Calculated properties

| Compound | Symmetry | System | measured | Method | Remark | Result |
|---|---|---|---|---|---|---|
| ZrVRu2 | P4/mmm | on the lattice of ZrTaRu2 | - | PBEsol | doubtful | magnetic moment 0.11 μB per atom |
| infinite-layer CaCuO2 | - | calcium-site lutetium, 1 in 8 | - | PBEsol | - | density of states within about 0.4 eV of the Fermi energy 0.165 states/eV per atom |
| CsSr4(BO3)3 | Ama2 | - | - | r²SCAN | - | formation energy per atom -2.97 eV atom⁻¹ |
| Sr5In2Bi | I4/mcm | - | - | r²SCAN | - | net spin moment with SOC 2.14 μB per formula unit |
| WSCl4 | P-1 | - | - | r2SCAN+U+rVV10 | - | average net Bader charge per W atom 2.25 e; average net Bader charge per S atom -0.31 e; average net Bader charge per Cl atom -0.48 e |
| K3Ce2HfS6 | C2/m | - | - | r2SCAN+rVV10 | - | abs(m_spin) on Ce (SOC) 1.02 μ_B |
| Ti3AuC | P21/m | - | - | r²SCAN | - | EFG tensor eigenvalue Vzz for C 0.38 ×10²¹ V/m²; electric field gradient asymmetry η at the carbon nucleus 0.80 |
| MoPdPt4 | C2/m | - | - | r²SCAN | - | CIE 1976 lightness 87; CIELAB a* -2; b* value 0.00; CIELAB chroma C* 2 |
| MnTcCl6 | C2 | - | - | r2SCAN+U+rVV10 | - | abs(CQ) for Tc 1.93 MHz; Tc NQR frequency ν_NQR (highest line) 0.316 MHz |
| BaMoF6 | P-1 | - | - | r2SCAN+U | - | stiffness coefficient c11 78.7 GPa; stiffness coefficient c12 28.4 GPa; stiffness coefficient c13 29.8 GPa; stiffness coefficient c22 63.2 GPa; stiffness coefficient c23 33.2 GPa; stiffness coefficient c33 67.3 GPa |
| BaAt3 | P21/m | - | - | r2SCAN+rVV10 | - | Ba 5p orbital occupancy per atom 6.0; band center ε_5p − EF of occupied Ba states -13.47 eV; At 6p orbital occupancy per atom 5.5; band center ε_6p − EF of occupied At states -2.36 eV |
| LiBaTe2 | P4/nmm | - | - | r2SCAN+rVV10 | - | calculated fundamental gap including spin–orbit effects 0.00 eV |
| KNd2NbO6 | C2/m | - | - | HSE06 | 4f levels left out | calculated band-gap energy 5.14 eV |
| MnGa | C2/m | - | - | r²SCAN | metallic, and in good metals electrons carry most of the heat | Pugh's ductility index (B/G) 1.78; longitudinal acoustic velocity 4.74 km/s; transverse sound velocity 2.68 km/s; mean sound velocity vm 2.98 km/s; θD 366 K; amorphous limit of the lattice thermal conductivity 0.95 W/m-K |
| Mg4IrAgSn2 | P-6m2 | - | - | PET-OMAD-S (machine-learned potential) | - | elastic constant C44 25.34 GPa; ν (Hill average) 0.337; longitudinal sound speed in the polycrystalline material 4.100 km/s; transverse acoustic velocity vT in polycrystalline form 2.031 km/s; θD from the mean sound velocity 250.4 K |
| HgZnS2 | Pmn21 | zinc-site lithium, in the growth that favours it most | - | r2SCAN with HSE06 band edges | - | E_form (EF at midgap) 0.02 eV |
| TlSe-type KInS2 | I4/mcm | - | - | r²SCAN | - | hole eff. mass (ab plane) 1.1 mₑ; hole effective mass along the c axis 1.6 mₑ |
| MgTa2O6 | P42/mnm | - | volume 11.38 Å³/atom (diffraction) | revPBE | - | mean atomic volume 11.9 Å³/atom |
| AgGa2O2(PO4) | C2/c | - | - | r²SCAN | - | average net Bader charge per Ag atom 0.73 e; average net Bader charge per Ga atom 2.03 e; average net Bader charge per P atom 3.89 e; average net Bader charge per O atom -1.45 e |
| Na3Ho2ScTe6 | C2/m | - | - | r2SCAN+rVV10 | 4f levels left out | formation energy relative to the convex hull 4 meV atom⁻¹; mass per unit volume 5.59 g/cm³; DFT+SOC formation energy -1.493 eV atom⁻¹ |
| Ni3Sn-type LaAl3 | P63/mmc | - | - | r²SCAN | - | plasma frequency along the a axis 2.7 eV; plasma energy along the c axis 4.8 eV |
| Na2Ba2UO2S4 | P-1 | S vacancy, site 2i at 0.32 0.66 0.82 | - | r2SCAN with HSE06 band edges | further charges may be stable | unpaired electron count at charge +2 0.00; unpaired electron count at charge +1 1 |
| FePd5 | P-62m | - | - | r²SCAN | - | magnetic moment 0.83 μB per atom |
| Ag3Ga2Sn | Cmcm | - | - | r²SCAN | - | CIE 1976 lightness 90; CIELAB a* 1; b* value 3; CIELAB chroma C* 4 |
| Immm V3B4(001) on Fm-3m SnF3(100) | - | - | - | r2SCAN+rVV10 | - | minimum interfacial distance 1.90 Å; interfacial dipole energy -0.63 eV |
| In2Se3 | Imm2 | selenium-site bromine, site 2a at 0 0 0.28 | - | r2SCAN+rVV10 with HSE06 band edges | - | charge-state transition level (0/+) referenced to the VBM 1.12 eV; charge-state transition level (0/+) under the CBM 0.01 eV |
| Tl5Se2I | I4/mcm | - | - | r2SCAN+rVV10 | - | root-mean-square displacement of thallium along the c axis at 298 K 0.170 Å; Tl RMS displacement ⊥ c at 298 K 0.173 Å; root-mean-square displacement of selenium along the c axis at 298 K 0.186 Å; Se RMS displacement ⊥ c at 298 K 0.138 Å; root-mean-square displacement of iodine along the c axis at 298 K 0.149 Å; I RMS displacement ⊥ c at 298 K 0.167 Å |
| AlIn3N2PAs | P1 | -2% uniaxial strain along [001] | - | r2SCAN+D3(BJ)-ATM | - | calculated band-gap energy 0.58 eV |
| Ba2ScCmO6 | Fm-3m | - | - | r²SCAN | - | reflectivity (450 nm) 14 %; reflectivity (550 nm) 10 %; reflectivity (650 nm) 10 % |
| LaPd2Sn | P63/mmc | - | - | r²SCAN | - | EFG tensor eigenvalue Vzz for La -6.79 ×10²¹ V/m²; electric field gradient asymmetry η at the lanthanum nucleus 0.00; abs(CQ) for La 33.8 MHz; La NQR frequency ν_NQR (highest line) 7.25 MHz; EFG tensor eigenvalue Vzz for Pd 8.58 ×10²¹ V/m²; electric field gradient asymmetry η at the palladium nucleus 0.00 |
| Mg2NbNi3Sb3 | Cc | 121Sb Mössbauer spectrum | - | r²SCAN | - | mean IS (vs. InSb) 2.41 mm/s |
| wurtzite GaN | - | complex of a gallium-site vacancy and gallium-site beryllium | - | HSE06 | Be_Ga–v_Ga(+1) can rearrange into a lower defect; the host may rearrange around Be_Ga–v_Ga(+1); Be_Ga–v_Ga(0) can rearrange into a lower defect; Be_Ga–v_Ga can rearrange into a lower defect | charge-state transition level (0/+) referenced to the VBM 0.60 eV; charge-state transition level (0/+) under the CBM 2.60 eV |